Computed values

La₂Ir₅Cu₅ (Pmmm, orthorhombic)
functional: DFT-r2SCAN
La-5d N(EF) per eV per La atom: 0.18
La-4f N(EF) per eV per La atom: 0.045
Ir-5d N(EF) per eV per Ir atom: 0.89
Cu-3d N(EF) per eV per Cu atom: 0.19

NaLiBi₂O₆ (P2₁/c, monoclinic)
functional: DFT-HSE06
theoretical band-gap energy: 1.35 eV

BFO (P4mm, tetragonal), +2.4% [110] uniaxial strain, lateral dimensions fixed
functional: PBEsol+U
largest local magnetic moment (spin contribution): 3.998 μB
lab value: BiFeO3 (R3c): ordered moment = 3.9 μB (for Fe, give or take 0.2, including the spin that spreads onto neighbouring oxygen, at 5 K, by inelastic neutron scattering, on a single crystal)

Ca₂LaBi₅ (I4/mmm, tetragonal)
functional: r²SCAN+rVV10
mean net atomic charge of Ca from Bader analysis: 1.36 e
mean net atomic charge of La from Bader analysis: 1.45 e
mean net atomic charge of Bi from Bader analysis: -0.83 e

NaMo₃Te₃ (P6₃/m, hexagonal)
functional: DFT-r2SCAN
mean atomic volume: 25.2 Å^3/atom

ZnAlSbTe (R3m)
functional: r²SCAN+rVV10
G: 29 GPa
elastic modulus (E): 73 GPa

Ba2Ni4InSn (P-3m1)
functional: DFT-r2SCAN
avg. Im ε_inter for λ from 800 to 2500 nm: 14

NbCoRuGa (F4̄3m, cubic)
functional: DFT-r2SCAN
plasma energy: 2.81 eV
√⟨v_F²⟩: 3.46 ×10⁵ m/s
figure of merit ρ0λ: 22.3 ×10⁻¹⁶ Ω m²

Ac₂MgCrO₆ (P2₁/c, monoclinic)
functional: r²SCAN+U
magnetisation μ0M: 0.19 T

Ni₃S₂ (101̄1) contact on GaO₂H (100)
functional: r²SCAN+rVV10 with HSE06 band edges
remark: this method failed a lab check: a barrier's change between two metals on one substrate
n-type Schottky barrier height: 1.16 eV
p-type Schottky barrier height: 4.37 eV

PbNb₃S₆ (P6₃/mcm, hexagonal)
functional: DFT-r2SCAN
density of electronic states at εF: 0.30 per eV per atom

Ta₂Nb₂CN₃ (P3̄m1, trigonal)
functional: TASK
mean density of states in a window of roughly ±0.2 eV centred on EF: 0.349 states/eV per atom

Ni₂Zn₂Ga (C2/m, monoclinic)
functional: DFT-r2SCAN
single-crystal elastic constant C44: 57.2 GPa
single-crystal elastic constant C55: 52.9 GPa
single-crystal elastic constant C66: 97.0 GPa
single-crystal elastic constant C15: 48.9 GPa
single-crystal elastic constant C25: -38.6 GPa
single-crystal elastic constant C35: -6.3 GPa

cesium hydrogen sulfide (P2₁/m, monoclinic), biaxial ε∥ = -1%, (010) plane
functional: DFT-r2SCAN
softest optical mode frequency at q = 0 (negative if unstable): 20.86 cm-1
orientationally averaged electronic relative permittivity εr,∞: 2.708
mean long-wavelength refractive index: 1.646

ZnNbO₃F(201̄) (C2/m, monoclinic), top layer F, then Zn and 2 O, from the bulk band edges
functional: DFT-r2SCAN
E_vac − E_VBM: 7.46 eV

NaAgRhF₆ (P4₂nm, tetragonal)
functional: DFT-r2SCAN
magnetic moment: 0.11 μB/atom

silver zinc phosphate (P2₁/c, monoclinic)
functional: DFT-r2SCAN
pressure derivative of the highest mode frequency: 4.7 cm-1/GPa
Grueneisen coefficient of the highest-lying vibrational mode: 0.29
minimum Grüneisen coefficient of vibrational modes with wavenumbers of at least 50 cm-1: -1.2
bulk modulus B: 67 GPa

Sr₄Mg₄GaSiSn₂ (Pm, monoclinic)
functional: DFT-r2SCAN
remark: doubtful
Sr₂Mg₂SiSn–Sr₂Mg₂GaSn mixing energy (P21/m endmembers as reference): -1.597 meV per atom

Cu2SiSe3 (Cmc21)
functional: DFT-r2SCAN
formation energy: -0.35 eV atom⁻¹

atacamite (tribasic copper chloride), T = 300 K
functional: DFT-r2SCAN
lattice thermal conductivity (kL): 4.0 W/m-K
isotope-pure lattice thermal conductivity (LTC): 4.0 W/m-K
polycrystalline lattice thermal conductivity (100 nm grain size): 3.0 W/m-K
phonon thermal diffusivity: 1.6 mm²/s
CV per unit volume: 2.49 MJ/(m³ K)

ZnInAsTe (Pmn21)
functional: r²SCAN+rVV10
density: 5.64 g/cm3
energy above the convex hull of competing phases: 7 meV per atom
crystal binding energy relative to isolated atoms: 2.90 eV atom⁻¹

Ra₂SnTe₂S₂ (P2₁/m, monoclinic)
functional: r²SCAN+rVV10
mean Bader basin volume V_Bader of Ra: 31.9 Å^3
mean Bader basin volume V_Bader of Sn: 20.6 Å^3
mean Bader basin volume V_Bader of Te: 49.4 Å^3
mean Bader basin volume V_Bader of S: 31.9 Å^3

KTlPb₂Br₆ (R3, rhombohedral)
functional: r²SCAN+rVV10
E_hull: 52 meV per atom
crystal binding energy relative to isolated atoms: 3.02 eV atom⁻¹
density: 5.06 g/cm3
DFT+SOC formation energy: -1.112 eV atom⁻¹

K₂Ba₂NpO₆ (C2/m, monoclinic)
functional: DFT-r2SCAN
CB effective mass me* at 8° from the a* direction: 9.3 m_0
b-axis electron effective mass: 12 m_0
electron mass 8° off the c-axis: 13 m_0